BC3N (R3m, #160) by the RPA on formation and cohesion (on r2SCAN's orbitals) => formation energy by the RPA -0.42 eV per atom, cohesive energy by the RPA 6.76 eV per atom
YGa2 (P6/mmm, #191) by the RPA on formation and cohesion (on r2SCAN's orbitals) => formation energy by the RPA -0.74 eV per atom, cohesive energy by the RPA 3.98 eV per atom [measured: formation enthalpy -204 kJ/mol (by direct synthesis calorimetry)]
Gd2Co2Hg (Cmmm, #65) by the RPA on formation and cohesion (on r2SCAN's orbitals) (remark: from ferromagnetic hcp Co) => formation energy by the RPA -0.28 eV per atom